YScTa2Ir4Sb4 (No. 6) (superlattice, 1/1 stacking) was studied in HSE06, where its calculated band gap equals 1.40 eV.
Within r2SCAN + spin-orbit coupling, positive charge carriers (holes) in Cu2ZnSnTe2Se2 (No. 42) (remark: The undoped crystal's own electrons and holes change the coefficient by 10 μV/K or more up to 10²⁰ per cm³ at 300 K, up to 10²⁰ at 600 K and up to 10²¹ at 900 K, and the second set's often at heavier doping and lower temperature too. Those values hang on the overlap, and on giving electrons and holes the same relaxation time. r2SCAN can close a real gap. HSE06 gives these bands a gap of 0.19 eV) is found to have a Seebeck coefficient at 300 K (doping 1e+18 per cm³) of 16 μV/K, a Seebeck coefficient at 300 K (doping 1e+19 per cm³) of 19 μV/K, a Seebeck coefficient at 300 K (doping 1e+20 per cm³) of 34 μV/K and a Seebeck coefficient at 300 K (doping 1e+21 per cm³) of 51 μV/K.
Within r2SCAN, Zn2Si (No. 225) ((001) biaxial strain, ε = -1%) (remark: without LO-TO splitting) is found to have a highest zone-center phonon frequency of 249 cm-1.
Within r2SCAN, the Sb_{Te} defect in a sheet of Mo2SSe2Te (dopant: Sb, 25%) is found to have a calculated widest gap near the Fermi level of 0.957 eV and a calculated gap between filled and empty levels of 0.258 eV.
Within r2SCAN+U, the (01-12) CrMoF6 surface (No. 148) is found to have a surface ionization energy of 7.79 eV.
Within r2SCAN, FeIr3 (Pm-3m) is found to have a zero point swelling of 0.27 % of volume, a volume at 300 K of 13.89 Å³/atom, a density at 300 K of 18.90 g/cm³, a static bulk modulus of 304 GPa, a bulk modulus at 0 K of 300 GPa and a bulk modulus at 300 K of 294 GPa. Experiment gives FeIr3 (Pm-3m) a density of 19.3 g/cm³ (chengdeite, X-ray density).
Within r2SCAN+rVV10, K2SmHoTe4 (P2/m) is found to have a mean Bader basin volume (K) of 22.2 Å³, a mean Bader basin volume (Sm) of 20.0 Å³, a mean Bader basin volume (Ho) of 17.6 Å³ and a mean Bader basin volume (Te) of 50.0 Å³.
Within the study of a defect (r2SCAN, against HSE06's band edges), interstitial Ni in rutile TiO2 (P42/mnm) is found to have a defect's formation energy in mid-gap, under the growth that favours it of -0.37 eV and an interstitial's formation energy in mid-gap, from its element of -0.37 eV.
LuAlTeO6 (No. 149) was studied in r2SCAN, where its net magnetic moment equals 0.00 μB/atom.
CsLiNpO3 (No. 63) was studied in HSE06, where its calculated band gap equals 2.93 eV.
Within r2SCAN, Ru5GaAl4 (No. 123) is found to have a bulk modulus of 223 GPa.
Within r2SCAN, sulvanite Cu3NbTe4 is found to have a band gap's slope at 300 K of -0.17 meV/K, a band gap's zero point shift of -14 meV, a band gap's shift at 300 K of -53 meV, a band gap's change from 0 to 300 K of -39 meV and a mean electronic permittivity of 9.40.
Within r2SCAN, SiPN3 (No. 4) (T = 300 K) is found to have a lattice thermal conductivity within one 100 nm grain (a) of 33 W/(m K), a lattice thermal conductivity within one 100 nm grain (b) of 35 W/(m K) and a lattice thermal conductivity within one 100 nm grain (c) of 39 W/(m K).
tin telluride (No. 63) was studied in r2SCAN+rVV10, where its bulk modulus equals 30 GPa. In experiments on SnTe (Fm-3m), the bulk modulus is 37.8 GPa (isotropic average of measured elastic constants).
CsGaUO2(PO4)2 (No. 2) was studied in r2SCAN, where its energy above hull equals 0.0 meV/atom, its cohesive energy equals 5.62 eV/atom, its density equals 4.23 g/cm³ and its formation energy with spin-orbit coupling equals -2.679 eV/atom.
Pb4CdS4Se (No. 160) was studied in MACE-MPA-0 (machine-learned potential), where its shear modulus (Hill average) equals 19.35 GPa, its Young's modulus (Hill average) equals 51.16 GPa, its elastic constant C11 equals 71.84 GPa, its elastic constant C12 equals 38.06 GPa, its elastic constant C13 equals 36.49 GPa and its elastic constant C33 equals 65.50 GPa.
Within HSE06, Pb2SeTe (No. 31) (same cell size and shape as Sn2SeTe) is found to have a calculated smallest direct gap of 0.534 eV. In experiments on unstrained PbSe0.5Te0.5 (alloy, Fm-3m), the band gap is 0.3 eV (300 K, optical gap).
Fm-3m Pt(110) on P6/mmm YbSi2(10-11), fit 3 was studied in r2SCAN+rVV10, where its work of separation equals 4.67 J/m² and its shortest distance across equals 2.31 Å.
CaAgBi (No. 62) was studied in r2SCAN+rVV10, where its field gradient Vzz (Ca) equals 0.66 ×10²¹ V/m², its field gradient's asymmetry (Ca) equals 0.43, its quadrupole coupling size (Ca) equals 0.649 MHz, its highest NQR line (Ca) equals 0.136 MHz, its field gradient Vzz (Ag) equals -1.93 ×10²¹ V/m² and its field gradient's asymmetry (Ag) equals 0.47.
Within AMSET without the carriers' screening of phonons (r2SCAN's bands fitted to HSE06's, with spin-orbit coupling), MgHgTe2 (No. 122) (temperature: 900, bands: hse06, carriers: electrons, doping: 19) is found to have a Seebeck coefficient with 10¹⁹ electrons per cm³ at 900 K by AMSET of -190 μV/K, a peak power factor with electrons at 900 K by AMSET of 3.2 μW/(cm K²), a peak power factor with electrons at 900 K by AMSET along the best axis of 3.4 μW/(cm K²), a ratio of the best axis's peak power factor with electrons at 900 K by AMSET to the worst axis's at that doping of 1.1 and a peak figure of merit with electrons at 900 K for an assumed lattice of 0.25.
Within r2SCAN, Y3MgCuAu2In2 (Amm2) is found to have a field gradient Vzz (Mg) of 0.26 ×10²¹ V/m², a quadrupole coupling size (Mg) of 1.27 MHz, a highest NQR line (Mg) of 0.375 MHz, a field gradient Vzz (Cu) of 1.97 ×10²¹ V/m² and a field gradient's asymmetry (Cu) of 0.50.
Within r2SCAN+rVV10 with HSE06 band edges, interstitial H in tetradymite-type Bi2Te2Se (R-3m) (in the growth that favours it most) is found to have a formation energy with Fermi level in mid gap of 1.45 eV.
Within r2SCAN+rVV10 with HSE06 band edges, the 1L-GaS/PdTe2 interface (remark: this method failed a lab check: a barrier's change between two contacts, against spectra) is found to have an electron barrier of 1.11 eV and a hole barrier of 2.16 eV.
Within r2SCAN, CaY2Zn2 (P4/mbm) is found to have an absorption of a small sphere in water (400 to 700 nm) of 37 μm²/μm³ and an absorption of a small sphere in water (700 to 1350 nm) of 5.9 μm²/μm³.